Simulation summary

[r2SCAN+U] ZnFeF5·2H2O in Imma: energy above the ground-state hull = 0.0 meV/atom, density ρ = 3.21 g/cm3
[r2SCAN+rVV10 with HSE06 band edges] Ga2TeS2 in I41md, interstitial S, in the growth that favours it most: charge-state +2 formation energy (E_F at the VB maximum) = 0.83 eV, charge-state +1 formation energy (E_F at the VB maximum) = 0.78 eV, charge-state 0 formation energy (E_F at the VB maximum) = 1.18 eV, charge-state -1 formation energy (E_F at the VB maximum) = 3.80 eV, charge-state -2 formation energy (E_F at the VB maximum) = 6.14 eV
[r2SCAN] Rh₂Mg₂Si in P4/mbm: incompressibility = 129 GPa
[PBEsol] pyrochlore Zr₂La₂O₇: lattice parameter a = 10.737 Å; vs experimental value: a = 10.819 Å (powder XRD)
[r2SCAN] Rh₃Ru₂FeSc₂B₂ in Pbam: minimum Ru–B interatomic distance = 2.14 Å, minimum Rh–B interatomic distance = 2.20 Å, minimum Fe–Ru interatomic distance = 2.59 Å, minimum Sc–B interatomic distance = 2.60 Å
[HSE06] CsTlCoBr4 in P21/m: largest unsigned sphere-projected magnetic moment among cobalt sites = 2.59 Bohr magnetons
[r2SCAN] Sn₉In₂Ba in R3̄m: Ba 5d partial density of states at the Fermi level per eV per Ba atom = 0.44, In 5s partial density of states at the Fermi level per eV per In atom = 0.14, In 5p partial density of states at the Fermi level per eV per In atom = 0.38, Sn 5s partial density of states at the Fermi level per eV per Sn atom = 0.10, Sn 5p partial density of states at the Fermi level per eV per Sn atom = 0.39
[r2SCAN] TaGdPb₂O₆ in C2/m: Gd local moment = 6.85 Bohr magnetons
[PET-OMAD-S+D3(BJ) (machine-learned potential)] HfSn₄S₄Se₆ in P3m1, using the Sn₄GeS₄Se₆ cell parameters (remark: doubtful: it relaxed to a cell whose proportions differ from the given one's by over 8%): lowest ω_opt(Γ) (< 0 if imaginary) = 20.10 cm^-1
[HSE06] In₃PtZr₄ in P4/mmm (remark: without LO-TO splitting): top zone-centre optical mode = 192 cm^-1
[r2SCAN] Mn in C2/m: formation energy per atom = 0.01 eV atom⁻¹; vs experimental value: Mn (β, P4332): formation enthalpy 2 kJ/mol, or 0.021 eV/atom (298 K)
[r2SCAN+rVV10] PbAgLi₂Cl₆ in C2/c: DOS-weighted average of E − E_VBM over occupied Cl 3p states = -1.99 eV